LiPuRuRh [F-43m, No. 216]
functional: DFT (r2SCAN)
wavelength at the reflectance minimum: 400 nm
reflectance at the dip: 53 %

Na7O2I3 [I4/mmm]
functional: DFT (r2SCAN)
shear modulus G: 16.9 GPa
Young's modulus E: 41.9 GPa
Poisson's coefficient ν: 0.24
density: 3.48 g/cm³
K: 26.5 GPa
elastic anisotropy (universal index): 0.14

ferroelectric LiNbO3 [R3c], interstitial H
functional: hybrid DFT (HSE06)
zero-phonon transition energy for hole capture by the q = 0 defect: 4.34 eV
E_rel (h⁺ capture at q = 0): 0.82 eV
mean phonon energy Eph for capture of a hole by the 0 charge state: 93 meV
lower limit of the Huang-Rhys parameter for hole capture at q = 0: 8.7
classical barrier height Eb for nonradiative h⁺ capture at q = 0: 3.80 eV
PL peak position for radiative hole capture by the 0 charge state: 3.52 eV

GeS [I4/m]
functional: r2SCAN+rVV10
m* of holes parallel to the (001) plane: 0.84 m_e
c-axis hole mass mh,c: 5.3 m_e
experimental value: GeS (orthorhombic layered, Pnma): hole mass 2.44 m_e (along c, 77 K, ARPES)

Bi2Ge3O9 [P63/m]
functional: rev-vdW-DF2
V/N: 15.1 Å³ per atom
experimental value: volume 14.86 Å³/atom (diffraction)

CaNi2As2 [I4/mmm, No. 139]
functional: DFT (r2SCAN)
Ni 3d electron count per atom (filled states): 9.0
centre of gravity of the occupied Ni 3d states with respect to the Fermi energy: -2.07 eV
As 4s electron count per atom (filled states): 1.7
centre of gravity of the occupied As 4s states with respect to the Fermi energy: -12.10 eV
As 4p electron count per atom (filled states): 4.0
centre of gravity of the occupied As 4p states with respect to the Fermi energy: -4.40 eV

V2Ga [I4/mmm]
functional: DFT (r2SCAN)
remark: without LO-TO splitting
highest Γ-point phonon frequency: 266 cm-1

RbGdF4 [P4/mmm, No. 123]
functional: DFT (r2SCAN)
volume magnetization μ0M: 0.81 T

NaLaTi2O6 [R3, No. 146]
functional: DFT (r2SCAN)
V/N: 11.6 Å³ per atom

rock-salt LaP [Fm-3m], O on P's site
functional: r2SCAN+rVV10 with HSE06 band edges
ε(+1/0) − Ev: 0.12 eV
Ec − ε(+1/0): 0.00 eV

Sr0.5Pb0.5Zr0.5Hf0.5O3/LaAl0.5Y0.5O3 heterostructure on LaAl0.5Y0.5O3(001)
functional: a dielectric-dependent hybrid + SOC
Ev(Sr0.5Pb0.5Zr0.5Hf0.5O3) - Ev(LaAl0.5Y0.5O3): 0.739 eV
calculated Eg(Sr0.5Pb0.5Zr0.5Hf0.5O3): 3.984 eV
calculated Eg(LaAl0.5Y0.5O3): 6.715 eV

Tl2SBr6 [Fm-3m, No. 225]
functional: DFT-PBEsol
bulk modulus: 21 GPa

SrCdSn2P4 [I-4, No. 82]
functional: DFT-PBEsol
electron effective mass m*: 0.07 m_e

y-Y2Si2O7, promethium on the yttrium site, at the defect's most favorable μ limit
functional: r2SCAN with HSE06 band edges
remark: further charges may be stable
formation energy E_f of the defect with charge 0 for a Fermi level at the top of the valence band: 0.05 eV

post-perovskite CaIrO3
functional: DFT (r2SCAN)
ΘCW: 199 K

Rb4LaCe3S8 [R-3m]
functional: r2SCAN+rVV10
shortest Ce–S distance: 2.88 Å
shortest La–S distance: 2.91 Å
shortest Rb–S distance: 3.34 Å

L12 CrPt3, (001) plane strained biaxially by -1.5%
functional: DFT (LDA)
D(E) averaged from about 0.2 eV below to about 0.2 eV above EF: 1.128 states/eV per atom
spin polarization around the Fermi energy: 59.10 %
largest local spin magnetic moment μ_spin: 2.625 Bohr magnetons
strain energy: 8.223 meV/atom
mean biaxial stress (tension positive): -6.712 GPa
experimental value: unstrained CrPt3 (Pm-3m): ordered moment 2.88 μB (for Cr, polarized neutron diffraction)

TlPrTe2 [R-3m, No. 166], T/K = 300
functional: r2SCAN+rVV10
phonon frequency below which 50% of the heat is carried: 27 cm-1
phonon frequency below which 90% of the heat is carried: 107 cm-1

TaB3 [C2/m, No. 12]
functional: DFT (r2SCAN)
Ta 5d electron count per atom (filled states): 3.9
centre of gravity of the occupied Ta 5d states with respect to the Fermi energy: -4.74 eV
B 2p electron count per atom (filled states): 2.5
centre of gravity of the occupied B 2p states with respect to the Fermi energy: -6.51 eV

YInO3 [P63cm], interstitial O
functional: r2SCAN with HSE06 band edges
zero-phonon transition energy for hole capture by the q = -1 defect: 2.14 eV
classical barrier height Eb for nonradiative h⁺ capture at q = -1: 0.02 eV

Mn2P2O7 [C2/m], on the lattice of Co2P2O7
functional: hybrid DFT (HSE06)
largest local spin magnetic moment μ_spin: 4.602 Bohr magnetons

Ca3AlAs3 [Pnma, No. 62]
functional: DFT (r2SCAN)
Pugh's ratio B/G: 1.53
longitudinal elastic wave velocity (vl): 5.11 km s⁻¹
shear-wave speed cs: 3.03 km s⁻¹
average acoustic velocity: 3.35 km s⁻¹
θD: 343 K
minimum lattice thermal conductivity: 0.73 W m-1 K-1

IrRh2Co2Pt3 [Fmmm, No. 69]
functional: PBEsol+DMFT
largest paramagnetic-state d-shell local moment at long times: 1.184 Bohr magnetons
max. instantaneous d moment: 1.780 Bohr magnetons
quasiparticle mass enhancement factor m*/mb: 1.990

Fe8Co3Ni [P4/mmm, No. 123], start: PBEsol
functional: G0W0@PBEsol
electron lifetime at 2 eV (G0W0 on PBEsol): 3.5 fs
inelastic mean free path λ for electrons at 2 eV from one-shot GW with a PBEsol starting point: 1.1 nm
hole lifetime at 2 eV (G0W0 on PBEsol): 4.4 fs
hole inelastic mean free path at 2 eV (G0W0 on top of PBEsol): 0.6 nm
inelastic mean free path λ for electrons at 5 eV from one-shot GW with a PBEsol starting point: 1.2 nm
λ_maj/λ_min for 2 eV electrons (G0W0/PBEsol): 31.0